Simulation summary

crystal, space group, case, functional, calculated band gap [eV], experiment
CdSrK2P2, No. 26, -, HSE06, 1.31, -
Bi2Ga4O9, Pbam, -, PBE0, 5.03, band gap 2.75 eV (powder)
Ag4SiO4, No. 86, -, HSE06, 1.85, -
Na2KCsTe2, No. 164, "(11-20) face, t_film = 10.7 Å", HSE06, 2.46, -